First-principles data

AM05 predicts that Al3Rh5 (space group #65) (biaxial ε∥ = -0.5%, (001) plane) has a theoretical bandgap energy of 0.00 eV.
HSE06 gives VAg2RbO4 (space group #121) a theoretical bandgap energy of 2.78 eV.
r2SCAN+SOC predicts that Au2CuZn4 (space group R-3m) has a theoretical bandgap energy of 0.00 eV.
HSE12s+SOC gives ordered CoGa0.8Al0.2 (space group #123) (+1.5% strain along [110], no Poisson relaxation) a theoretical bandgap energy of 0.00 eV.
rVV10 predicts that GeBi2Te4 (space group R-3m) (-3.6% uniaxial strain along [1-100], other dimensions held) has a theoretical bandgap energy of 0.35 eV. In experiments on unstrained GeBi2Te4 (R-3m), the band gap is 0.2 eV.
HSE12s gives Al4MgAgLa (space group #123) (with the lattice vectors of LaAgMgIn4) a theoretical bandgap energy of 0.00 eV.
r2SCAN gives PdRhSb (space group #129) a theoretical bandgap energy of 0.00 eV.
HSE06 gives AlGaPBi (space group Cc) a theoretical bandgap energy of 1.15 eV.
GW (G₀W₀@r2SCAN) gives Y2ZnS4 (space group Fd-3m) a theoretical bandgap energy of 2.19 eV.
LDA predicts that HgCd5S5Se (space group #8) has a theoretical bandgap energy of 0.44 eV.
AM05 predicts that Hg2Mn2MgTe5 (space group #8) ((010)-layered antiferromagnetic order) has a theoretical bandgap energy of 0.84 eV.
HSE12s predicts that NbCrN (space group P4/nmm) has a theoretical bandgap energy of 0.00 eV.
HSE06 gives Cd2O3 (space group #166) a theoretical bandgap energy of 0.89 eV.
HSE06 gives CdK2HBr5 (space group #36) a theoretical bandgap energy of 3.96 eV.
HSE06 predicts that PdCuOSe (space group #129) has a theoretical bandgap energy of 0.00 eV.
HSE06 predicts that C4H7N3O2 (space group #14) has a theoretical bandgap energy of 4.78 eV.
rev-vdW-DF2 predicts that VTi2SSe5 (space group #156) (+4.5% shear deformation between [11-20] and [1-100]) has a theoretical bandgap energy of 0.00 eV.
r2SCAN+rVV10 predicts that Tl2BaI4 (space group Cmmm) has a theoretical bandgap energy of 2.31 eV.
r2SCAN predicts that NiAs-type BiPt has a theoretical bandgap energy of 0.00 eV. Measurements on BiPt (P63/mmc) find a band gap of 0 eV (B8_1, a metal, no gap).
r2SCAN gives CuSi3 (space group #63) a theoretical bandgap energy of 0.00 eV.
r2SCAN gives Cd2Pd6B (space group #225) a theoretical bandgap energy of 0.00 eV.
PBEsol predicts that AgH2PO4 (space group Fdd2) has a theoretical bandgap energy of 2.75 eV.
HSE12s gives Sn2InSbSe5 (space group Cmc21) a theoretical bandgap energy of 1.18 eV.
LDA gives the BiIn4 (001) surface (space group #12) (11.0 Å thick layer) a theoretical bandgap energy of 0.00 eV.
HISS+SOC predicts that the IrF3 (11-20) surface (space group #167) (4.9 Å thick layer) has a theoretical bandgap energy of 3.34 eV.
optB88-vdW predicts that ordered Mo0.5W0.5RuNi2Si5 (space group #5) has a theoretical bandgap energy of 0.00 eV.
HSE06 predicts that LaSeF (space group P-6m2) has a theoretical bandgap energy of 2.16 eV. When LaSeF (P4/nmm) is measured, the band gap is 2.2 eV.
HSE06 predicts that Hg2SnMg2Te5 (space group #160) has a theoretical bandgap energy of 0.00 eV.
HSE06 predicts that NbHgBr6 (space group #12) has a theoretical bandgap energy of 1.94 eV.
HSE06 gives RbK2NpF6 (space group P21/c) a theoretical bandgap energy of 2.40 eV.
HSE06 predicts that SrZr(PO4)2 (space group C2/m) has a theoretical bandgap energy of 5.91 eV.
r2SCAN predicts that ZnZrSc (space group #63) has a theoretical bandgap energy of 0.00 eV.